First-principles data

molybdenum [Fm$\bar{3}$m]; GGA-PBEsol; volume per atom: 16 Å³/atom; vs measured: Mo (Im-3m): volume 15.57 Å³/atom (diffraction)
tetragonal barium dioxide [I4/mmm]; r²SCAN+rVV10; volume per atom: 16 Å³/atom; vs measured: volume 16.52 Å³/atom (diffraction)
ThCuCsTe$_{3}$ [Cmcm]; r²SCAN+rVV10; volume per atom: 36 Å³/atom
Ga3AlSb4 [Amm2]; DFT-LDA; volume per atom: 28 Å³/atom
GaFe$_{3}$Zr$_{3}$Ge$_{2}$ [P$\bar{6}$2m]; r²SCAN; volume per atom: 16 Å³/atom
Nd3NiGa10 [Pmmm, no. 47]; r²SCAN; volume per atom: 20 Å³/atom
Zn3P2S8 [P-4n2]; r²SCAN; volume per atom: 21 Å³/atom; vs measured: volume 21.31 Å³/atom (diffraction)
nickel monosilicide [Pmmn]; SCAN+rVV10; volume per atom: 11 Å³/atom; vs measured: NiSi (Pnma): volume 12.15 Å³/atom (diffraction)
Ni$_{2}$CoMg$_{4}$C$_{5}$ [P$\bar{1}$]; r²SCAN+rVV10; volume per atom: 13 Å³/atom
orthorhombic beryllium silicon nitride; r²SCAN; volume per atom: 8 Å³/atom; vs measured: volume 8.36 Å³/atom (diffraction)
BaSrAg2In2 [P-3m1]; r²SCAN; volume per atom: 31 Å³/atom
Co$_{2}$RuScC [P4/mmm], (001) plane strained biaxially by +1%; PET-OMat-S (machine-learned potential); volume per atom: 12 Å³/atom
Mn$_{2}$Ca$_{3}$O$_{5}$ [Immm]; MACE-MPA-0 (machine-learned potential); volume per atom: 13 Å³/atom
Pt$_{2}$PdTeS$_{5}$ [Cm]; HSE06+D3(BJ); volume per atom: 19 Å³/atom
InAg$_{2}$La$_{2}$ [P4/mbm]; r²SCAN; volume per atom: 27 Å³/atom
ordered Si$_{0.5}$Sn$_{0.5}$ [Cm], at p = 6 GPa; GFN1-xTB (tight binding) (remark: doubtful: this method may have relaxed the cell to another structure than the given one); volume per atom: 24 Å³/atom